First-principles data

PBE+D3(BJ) predicts that B3 zinc oxide (uniaxial [001] strain of -1%) has a volume of 12.0 Å³/atom. As measured, unstrained ZnO (P63mc) has a volume of 11.90 Å³/atom (293 K, diffraction).

VASP (PBEsol with hybrid band edges) predicts that K-doped (10^17.5 cm⁻³) SnS alloyed with 50% SnSe and grown at 400 °C with an anion share of 0.9 (remark: an upper limit) has a log10 of the compensating charge per cm³ of 12.

r²SCAN+rVV10 gives Rb₃AcBr₆ (P2₁/c) a net moment of 0.00 μB/atom.

r2SCAN meta-GGA gives MnFe₃Si₂ (P3̄m1) an energy of formation of -0.21 eV/atom.

DFT (PBE) gives La₅Ir₂ (C2/c) an energy of formation of -0.54 eV/atom.

r2SCAN meta-GGA predicts that FeRuIrP₂ (P3m1) has a volume of 13.1 Å³/atom.

r2SCAN meta-GGA gives Na₂CaP₄O₁₂ (P4/nbm) a net moment of 0.00 μB/atom.

rev-vdW-DF2 gives InScAsCl (R3m) (pressurized to 4 GPa) a lowest optical phonon at the zone centre (negative if imaginary) of 39.05 cm⁻¹.

vdW-DF3-opt2 gives Ca₂Br₃F (Pnma) a calculated least direct gap of 4.33 eV.

DFT (PBEsol) predicts that half-Heusler ScNiSb (F-43m) (+1% biaxial strain in the (111) plane, other dimensions held) (remark: doubtful: the gap is so narrow that the bands may be inverted) has a hole mass (harmonic mean over directions) of 0.352 m_e.

r2SCAN meta-GGA predicts that TiAl₂ (I4/mmm) has a resistivity times mean free path, ρλ (in the basal plane) of 12.38 10⁻¹⁶ Ω m² and a resistivity times mean free path, ρλ (along c) of 14.96 10⁻¹⁶ Ω m².

PBE+D3(BJ) gives a 2D sheet of 14H-cadmium iodide (1 monolayer) a cleavage energy of 0.22 J/m2.

r²SCAN+rVV10 predicts that MnBe₂P₂ (I4̄2d) has a volume of 14.1 Å³/atom.

DFT (PBEsol) gives Ti2AlN (P63/mmc) (+1.2% biaxial strain in the (0001) plane) a strain normal to the (0001) plane of -0.754 %.

HSE06 hybrid DFT predicts that DySeF (P4/nmm) (remark: 4f levels left out) has a calculated least direct gap of 1.76 eV.

r2SCAN meta-GGA gives Li2CaF4 (Cmcm) a density of 3.01 g/cm³ and a cohesive energy of 4.81 eV/atom.

B3LYP-D3(BJ) predicts that HF with O=C(O)C(F)(F)C(F)(F)F as an additive (temperature 120 °C, pressure 15000 Pa) (remark: the pressure is the additive's, beside 1,000 Pa of HF) has a helper's saddle energy on nitride of -0.48 eV.

r2SCAN meta-GGA predicts that W₃MoSi₈ (P4/mmm) has a bulk modulus of 231 GPa.

PBEsol, harmonic predicts that Ra2SrBr6 (Immm) has a lowest optical phonon at Γ (negative if imaginary) by PBEsol of 40 cm⁻¹, a highest phonon at Γ without the LO shift by PBEsol of 118 cm⁻¹, a lowest phonon among the waves that double the cell (negative if imaginary) by PBEsol of 24 cm⁻¹, a most imaginary phonon (negative, or 0 if there is none) by PBEsol of 0 cm⁻¹, a top of the phonon spectrum by PBEsol of 146 cm⁻¹ and a mean phonon frequency by PBEsol of 82 cm⁻¹.

HSE06 hybrid DFT predicts that LuAlF₆ (Pn3̄) has a calculated least direct gap of 9.68 eV.

DFT (PBEsol) predicts that D022 NbPd₃ (I4/mmm) has a resistivity from phonons at 300 K (in the basal plane) of 10.94 μΩ cm, a resistivity from phonons at 300 K (along c) of 18.37 μΩ cm, an electron-phonon coupling constant λ of 0.233 and an electrons' mean free path at 300 K of 12.11 nm.

r2SCAN meta-GGA predicts that Zr₂Be₃Si (Pmmn) has an energy of formation of -0.50 eV/atom.

r²SCAN+rVV10, from the optical spectrum predicts that Ta₁₁W₃Pt₂Se₂ (P4mm) (wavelength: 633, thickness: 10) has a plasma energy of the free electrons of 3.98 eV.

r2SCAN meta-GGA predicts that Li₃PdSi₂ (I4₁/amd) has a net moment of 0.00 μB/atom.